Calculated properties

Within r2SCAN meta-GGA, Ag2GeS3 (space group P21/c) is found to have a G-modulus of 13.1 GPa, a Young's modulus of 35.3 GPa, a Poisson's coefficient ν of 0.35, a crystal density of 4.78 g/cc, an incompressibility K of 38.6 GPa and an A^U of 0.17. When Ag2GeS3 (orthorhombic, Cmc21) is measured, the density is 4.828 g/cm³ (calculated from lattice parameters, X-ray).

Within r2SCAN meta-GGA, Hf2PtAl2 (space group No. 127) is found to have a ⟨V_Bader⟩(Hf) of 16.0 Å3, a ⟨V_Bader⟩(Pt) of 32.3 Å3 and a ⟨V_Bader⟩(Al) of 11.6 Å3.

Within r2SCAN meta-GGA, SrN2 (space group I4/mmm) is found to have a net magnetization of 0.0 μB/atom.

U4PSe3 (space group No. 10) was studied in r2SCAN meta-GGA, where its density of states at the Fermi level with spin-orbit coupling equals 0.53 per eV per atom.

Ca2MgZn4Ge3 (space group No. 115) was studied in r2SCAN meta-GGA, where its imaginary dielectric function ε2 (interband only) at 3 eV equals 21 and its imaginary dielectric function ε2 (interband only) at 5 eV equals 6.3.

Within HSE06 hybrid DFT, BaTiP2O8 (space group No. 164) is found to have a computed smallest direct gap of 4.163 eV.

a film of a-Al0.8Sm0.2O1.5 on GaN was studied in r2SCAN with hybrid band edges (remark: a learned potential made the glass; 4f levels left out), where its valence band offset (VBO, barrier for holes from GaN into Al0.8Sm0.2O1.5) equals 1.394 eV.

Cu15Al4Ge (space group No. 123) was studied in r2SCAN meta-GGA, where its ρλ along the worst axis equals 10.1 ×10⁻¹⁶ Ω m².

Within HSE06 + SOC, n-type carriers in LiSbS2 (space group No. 15) is found to have a Seebeck coefficient (1e+18 cm⁻³ doping, 900 K) of -617 uV/K, a Seebeck coefficient (1e+19 cm⁻³ doping, 900 K) of -476 uV/K, a Seebeck coefficient (1e+20 cm⁻³ doping, 900 K) of -281 uV/K and a Seebeck coefficient (1e+21 cm⁻³ doping, 900 K) of -107 uV/K.

Within r2SCAN meta-GGA, La3Rh4Ga4 (space group No. 12) is found to have an optical dielectric constant (real part, 633 nm) of -2.4 and an absorptive part ε2 of the complex permittivity for 633 nm light of 16.

Hf3Ir2PdAl3 (space group No. 189) was studied in r2SCAN meta-GGA, where its ρλ along the worst axis equals 49.1 ×10⁻¹⁶ Ω m².

Within r2SCAN meta-GGA, CoNiIr2 (space group No. 12) is found to have a principal EFG component Vzz at the Co site of -4.81 ×10²¹ V/m², a Co quadrupolar asymmetry parameter ηQ of 0.66, a Co quadrupolar coupling magnitude of 48.8 MHz, a highest-frequency Co NQR line of 9.98 MHz and a principal EFG component Vzz at the Ni site of -1.49 ×10²¹ V/m².

Within DFT (PBEsol), MgCdZn3Te5 (space group No. 8) (remark: without LO-TO splitting) is found to have a top zone-centre optical mode of 267 cm-1.

BiScO4 (space group No. 109) was studied in r2SCAN+rVV10, where its G-modulus equals 75 GPa and its Young's modulus equals 196 GPa.

A two-dimensional crystal of H4Al2Si2O9 (space group No. 1) (1L) was studied in TASK (remark: doubtful), where its E_vac − E_VBM equals 8.8 eV.

Within HSE06 hybrid DFT, Ag5Cr2F12 (space group No. 12) is found to have a computed min. direct gap of 1.98 eV.

MgAu2Ga (space group No. 225) was studied in WC (remark: without LO-TO splitting), where its top zone-centre optical mode equals 245 cm-1.

Within r2SCAN meta-GGA, RbCr3S3 (space group No. 176) is found to have a me* of 1.30 m₀.

ScAlSe3 (space group No. 40) was studied in r2SCAN+rVV10, where its me* equals 0.98 m₀.

Within r2SCAN + SOC, SrNiC2 (space group No. 38) (remark: The undoped crystal's own electrons and holes change the coefficient by 10 μV/K or more up to 10¹⁹ per cm³ at 300 K, up to 10²⁰ at 600 K and up to 10²¹ at 900 K, and the second set's often at heavier doping and lower temperature too. Those values, of which some even have their sign reversed, hang on the gap, and on giving electrons and holes the same relaxation time. r2SCAN usually makes a gap too narrow. HSE06 gives these bands a gap of 0.51 eV) is found to have a c-axis Seebeck coefficient αc (undoped, T = 300 K) of 219 uV/K, a c-axis Seebeck coefficient αc (undoped, T = 600 K) of 206 uV/K and a c-axis Seebeck coefficient αc (undoped, T = 900 K) of 208 uV/K.

Within r2SCAN+rVV10 shifted to the HSE06 gap, RbAg5Cl8 (space group No. 2) is found to have a computed onset energy in excess of the band gap Eg of 0.06 eV, an absorption threshold for vertical transitions at α = 10 μm⁻¹ of 0.57 eV and a photovoltaic efficiency limit of a 0.5 μm film from direct optical transitions of 14.7 %.

Rb2O (space group P-3m1) was studied in r2SCAN+rVV10, where its average volume per atom equals 28 A^3/atom. As measured, Rb2O (Fm-3m) has a volume of 25.52 Å³/atom (diffraction).

Within r2SCAN meta-GGA, BaPdO3 (space group No. 194) is found to have a m* of holes parallel to the (001) plane of 5.9 m₀ and a hole effective mass along [001] of 2.0 m₀.

Within HSE06 + SOC, electrons in In4Se3 (space group Pnnm) is found to have a maximum power factor divided by relaxation time at 300 K with a Seebeck coefficient magnitude of at least 100 μV/K of 2.0 ×10¹⁰ W/(m K² s) and a maximum power factor divided by relaxation time at 600 K with a Seebeck coefficient magnitude of at least 100 μV/K of 9.7 ×10¹⁰ W/(m K² s).